{"formula": "BiTaO₄ (bismuth tantalate)", "sg": "Cmc2₁", "xc": "TASK", "theoretical minimum vertical band gap [eV]": 4.180, "observed": "BiTaO4 (P-1): band gap 2.77 eV (powder, UV-visible diffuse reflectance)"}
{"formula": "Ba₂PbTe₃", "sg": "P3̄m1", "case": "(0001) plane strained biaxially by -2%", "xc": "PBE0-1/3", "theoretical minimum vertical band gap [eV]": 3.533}
{"formula": "Al₂NP", "sg": "Pmn2₁", "case": "(001) plane strained biaxially by -1.5%", "xc": "GW (G₀W₀@r2SCAN)", "theoretical minimum vertical band gap [eV]": 1.531}
{"formula": "NbS₂H", "case": "two-dimensional crystal", "xc": "HSE03", "theoretical minimum vertical band gap [eV]": 3.448}
{"formula": "Sc₂GaAlN₄", "sg": "P2/m", "case": "uniaxially strained by -1% along [100]", "xc": "PBEsol", "theoretical minimum vertical band gap [eV]": 1.015}
{"formula": "Al2Sc3N5", "sg": "C2/m", "xc": "HSE06", "theoretical minimum vertical band gap [eV]": 2.580}
{"formula": "SrBaSi", "sg": "P42/mmc", "xc": "HLE17", "theoretical minimum vertical band gap [eV]": 0.345}
{"formula": "NaK₃TiS₄", "sg": "P4̄3m", "xc": "HSE06", "theoretical minimum vertical band gap [eV]": 2.500}
{"formula": "InGaAl₂O₆(001) surface", "sg": "C2/c", "case": "film 10.4 angstroms in thickness", "xc": "HSE12s+SOC", "theoretical minimum vertical band gap [eV]": 3.645}
{"formula": "Cd3Be2SSe4", "sg": "R3m", "xc": "r2SCAN", "theoretical minimum vertical band gap [eV]": 1.422}
{"formula": "LaYO₃ (lanthanum yttrium oxide)", "sg": "R3̄", "xc": "HSE06", "theoretical minimum vertical band gap [eV]": 5.879}
{"formula": "RbAlSi", "sg": "P6₃/mmc", "case": "with the lattice vectors of KAlSi", "xc": "M05-2X", "theoretical minimum vertical band gap [eV]": 2.638}